NaInI2 (R-3m, no. 166) was studied in DD-r2SCANH with spin-orbit coupling, where its smallest vertical gap relative to the band gap E_g, both from DD-r2SCANH equals 0.24 eV.
Within harmonic phonons (r2SCAN+U, with PBEsol+U's Born charges), Li3CoMnO5 (C2/m) is found to have a lowest optical phonon frequency at Γ from r2SCAN+U (negative if imaginary) of 195 cm^-1, a r2SCAN+U maximum zone-center phonon frequency without the nonanalytic correction of 667 cm^-1, a minimum phonon frequency over cell-doubling q-points calculated with r2SCAN+U (negative values indicate imaginary modes) of 90 cm^-1, a frequency of the most unstable phonon mode from r²SCAN+U (negative, or 0 if all modes are stable) of 0 cm^-1, a maximum phonon frequency ω_max calculated with r²SCAN+U of 716 cm^-1 and an average phonon frequency (r2SCAN+U) of 423 cm^-1.
Within DFT (r2SCAN), fcc Cu is found to have a density of states N(E) averaged over approximately E_F ± 0.2 eV of 0.285 states/eV per atom, a mean magnitude of the group velocity on the Fermi surface of 11.42 10⁵ m/s, a direction-averaged Drude plasma frequency of 9.268 eV and a direction-averaged ρλ of 6.571 10⁻¹⁶ Ω m². Experiment gives it a plasma energy of 8.8 eV (by fitting optical data).
A sheet of P-AuBr (3 layers thick) was studied in r2SCAN+D3(BJ), where its cleaving energy equals 0.3 J/m2.
Within r2SCAN+rVV10, Rb2CaSnPo4 (Cmc21, no. 36) is found to have a rigidity modulus of 7 GPa and an elastic modulus (E) of 20 GPa.
TcNiP (Pnma, no. 62) was studied in DFT (r2SCAN), where its net magnetic moment μ equals 0.0 μB per atom.
Within DFT (PBE), cubic Ag2O (under 6 GPa) (remark: doubtful: the gap is so narrow that the bands may be crossed or inverted) is found to have a theoretical band-gap energy of 0.1 eV. In experiments on Ag2O (Pn-3m) at ambient pressure, the band gap is 1.4 eV.
ZrNiGe (F-43m, no. 216) (cell parameters taken from TiNiGe) was studied in DFT (PBEsol), where its highest spin moment of any atom equals 0.000 μB.
Within DFT (r2SCAN), K2Ag3BH4 (P3m1) (wavelength: 633, thickness: 10) is found to have a minimum principal-axis plasma energy ħω_p,min of 0.43 eV, a width of the transparency window above the lowest plasmon of 0.36 eV, a reflectance R at λ = 633 nm of 66 %, a −Re(ε)/Im(ε) at a wavelength of 633 nm of 3.80, a CIELAB lightness of 85 and an a* (redness/greenness) of -2.
Within DFT (PBEsol), cuprite (Cu2O) (biaxially strained by -1.5% in the (001) plane) is found to have a lowest zone-centre optic mode frequency (negative when imaginary) of 65.29 cm^-1.
Within r2SCAN+rVV10, rock-salt CdTe (Fm-3m) is found to have a width of the transparency window above the lowest plasmon of 0.94 eV, a width of the hyperbolic energy window of 0.00 eV, a chroma C* of 5, a CIELAB lightness of 70, an a* (redness/greenness) of 0.00 and a b* color value (+ yellow, − blue) of -5.
BaAlSiH (P3m1, no. 156) was studied in DFT (PBEsol), where its volume equals 20 Å³/atom.
Within PBEsol, harmonic, TbAuSi (P63mc, no. 186) is found to have a maximum lattice vibrational frequency at the PBEsol level of 345 cm^-1, a GGA-PBEsol frequency of the leading phonon instability (negative, 0 if absent) of 0 cm^-1, a lowest zone-centre optic phonon wavenumber calculated with PBEsol (negative when imaginary) of 70 cm^-1, a mean vibration frequency ⟨ω⟩ of gold atoms with the PBEsol functional of 87 cm^-1, a DFT-PBEsol per-axis ⟨u²⟩^(1/2) of Au at T = 298 K of 0.099 angstrom and a DFT-PBEsol per-axis ⟨u²⟩^(1/2) of Au at T = 0 K of 0.0353 angstrom.
Within hybrid DFT (HSE06), As2O5 (I213, no. 199) is found to have a theoretical smallest valence-to-conduction band separation at the same k-point of 4.71 eV, a density of 2.51 g/cm^3 and a decomposition energy (negative if stable) of 173 meV per atom. In experiments on As2O5 (phase not stated), the density is 4.32 g/cm³ (amorphous powder).
Within DFT (r2SCAN), Cu5Zn4Ga (R-3m) is found to have a formation enthalpy of -0.1 eV per atom.
Within DFT (PBEsol), the (10-11) facet of SrAl2Si2 (P-3m1, no. 164) (slab thickness = 9.8 Å) (remark: doubtful: it includes the strain energy of another functional's geometry) is found to have a specific surface energy of 1.0 J/m2.